BiVS<sub>4</sub> in P-6m2
functional: LDA
remark: doubtful: it includes the strain energy of another functional's geometry
formation energy: -0.35 eV per atom

Ru2Ir7C in P3m1
functional: r2SCAN
formation energy: 0.09 eV per atom

BaMg(CO<sub>3</sub>)<sub>2</sub> in R-3m
functional: r2SCAN
formation energy: -2.33 eV per atom
measured: formation enthalpy = -2351 kJ/mol (powder, 298.15 K, temperature dependence of the solubility product)

Na<sub>2</sub>ZnCoF<sub>6</sub> in C2/m
functional: r2SCAN+U
formation energy: -2.69 eV per atom

Sn2Sb2PoTe4 in P-3m1
functional: optB86b-vdW
formation energy: -0.17 eV per atom

VMn<sub>2</sub>Ru<sub>4</sub>Sn in P4/mmm
functional: r2SCAN
formation energy: -0.25 eV per atom

CaIn<sub>4</sub>P<sub>4</sub> in P6<sub>3</sub>mc, spin polarization neglected
functional: r2SCAN
formation energy: -0.58 eV per atom

Pb3Ta4O13 in R3m
functional: r2SCAN+rVV10
formation energy: -2.67 eV per atom

BaLu<sub>2</sub>F<sub>8</sub> in I-42m
functional: PBE
formation energy: -3.64 eV per atom

CsBa<sub>2</sub>CrTe<sub>4</sub> in C222<sub>1</sub>
functional: r2SCAN
formation energy: -1.29 eV per atom

NaLi2P2 in I4/mmm
functional: r2SCAN
formation energy: -0.59 eV per atom

PtCu in P-6m2
functional: PBEsol+SOC
formation energy: -0.12 eV per atom

Ba<sub>2</sub>NiGa in Cmcm
functional: r2SCAN
formation energy: -0.23 eV per atom

TeOF<sub>2</sub> in P2<sub>1</sub>
functional: r2SCAN
formation energy: -1.82 eV per atom

LiGa<sub>2</sub>Al in P4/mmm
functional: r2SCAN
formation energy: -0.15 eV per atom

Zn<sub>4</sub>SI<sub>6</sub> in F-43m
functional: r2SCAN+rVV10
formation energy: -0.67 eV per atom

NaPF6 in P63
functional: r2SCAN+rVV10
formation energy: -2.97 eV per atom

YAuGe in P-6m2
functional: BEEF-vdW
formation energy: -0.76 eV per atom

NaAsCO in R3m
functional: PBEsol
formation energy: -0.34 eV per atom

La3Cu3Bi4 in I-43d
functional: r2SCAN+rVV10
formation energy: -0.78 eV per atom

LaRh<sub>2</sub>Ge<sub>2</sub> in I4/mmm
functional: r2SCAN
formation energy: -0.97 eV per atom

BaCu<sub>2</sub>GeAs in I4mm
functional: LDA
formation energy: -0.47 eV per atom

PrO(NO3) in Pcca
functional: r2SCAN+rVV10
formation energy: -1.84 eV per atom

monoclinic Li<sub>2</sub>ZrCl<sub>6</sub>
functional: r2SCAN+rVV10
formation energy: -2.17 eV per atom

Ca<sub>2</sub>NiIrO<sub>6</sub> in C2/m
functional: r2SCAN
formation energy: -1.92 eV per atom

ScMgRh<sub>2</sub> in Fm-3m
functional: r2SCAN
formation energy: -0.84 eV per atom

BaIrO<sub>3</sub> in Pnma
functional: PBE
formation energy: -1.64 eV per atom

Pb<sub>2</sub>ZrSnO<sub>6</sub> in Amm2
functional: PBE
remark: doubtful: it includes the strain energy of another functional's geometry
formation energy: -1.90 eV per atom

CaAuSi in P-6m2
functional: r2SCAN
formation energy: -0.71 eV per atom

Ba<sub>2</sub>P<sub>7</sub>Cl in P2<sub>1</sub>/m
functional: r2SCAN+rVV10
formation energy: -1.00 eV per atom

LiMoO3 in R3c
functional: PBEsol
formation energy: -2.10 eV per atom

PdAuTe4 in P2/m
functional: r2SCAN+rVV10
formation energy: -0.21 eV per atom